First-principles data

Calculations on TiC in P63/mmc (at 6 GPa) with PET-OMAD-S (machine-learned potential) yield an average volume per atom of 10 A^3/atom. As measured, TiC (Fm-3m) at ambient pressure has a volume of 10.13 Å³/atom (diffraction).